| Crystal | Space group | Theory | K_0 [GPa] | experimental value |
|---|---|---|---|---|
| intermetallic IrBe2Al | Fm-3m, #225 | r2SCAN | 189 | - |
| Al2GaPSb2 | Cm, #8 | PBEsol | 62 | - |
| BaRh2SnGe | P4/nmm | r2SCAN | 62 | - |
| barium magnesium titanium nitride BaMg3TiN4 | Cm, #8 | r2SCAN | 114 | - |
| ordered NaI0.5Br0.5 | P4/mmm, #123 | PET-OMAD-S (machine-learned potential) | 18 | - |
| Li2Ag | P6/mmm | PBE | 34 | - |
| rocksalt ScSe | Fm-3m, #225 | PET-OMAD-S (machine-learned potential) | 96 | - |
| vanadium nickel antimonide V6NiSb | Pm-3, #200 | r2SCAN | 188 | - |
| FeSi-type CoSi | - | r2SCAN | 247 | bulk modulus 207 GPa |
| titanium tantalum carbide TiTaC2 | P4/mmm, #123 | MACE-MPA-0 (machine-learned potential) | 322 | - |
| Be5Al | F-43m | PBE | 114 | - |
| Be2SbO2 | P2_1/c, #14 | r2SCAN+rVV10 | 56 | - |
| Nb | - | PBEsol | 183 | bulk modulus 170.7 GPa (bcc, 298 K) |
| WMoCSi | P3m1 | PET-MAD-S 1.6 (machine-learned potential) | 260 | - |
| AlB2N3 | Cmc21 | PBEsol | 308 | - |
| zinc selenide ZnSe | - | PBEsol | 66 | bulk modulus 61.8 GPa |
| intermetallic Y2Cu3Be14 | R3m, #160 | PBE | 110 | - |
| thallium copper selenide TlCuSe | P4/nmm, #129 | r2SCAN+rVV10 | 35 | - |
| ordered EuI1.5Cl0.5 | Pmc2_1, #26 | r2SCAN+rVV10 | 32 | - |
| titanium molybdenum germanide TiMoGe | P3m1, #156 | PET-OMat-S (machine-learned potential) | 121 | - |
| intermetallic AgPt | P4/mmm, #123 | PET-OMAD-S (machine-learned potential) | 181 | - |
| thallium silver copper telluride Tl2AgCuTe2 | Pmc2_1, #26 | r2SCAN+rVV10 | 48 | - |
| Rb3Cu4Br12 | Im-3m | r2SCAN+rVV10 | 39 | - |
| W2NbCN2 | P-6m2, #187 | PBEsol | 386 | - |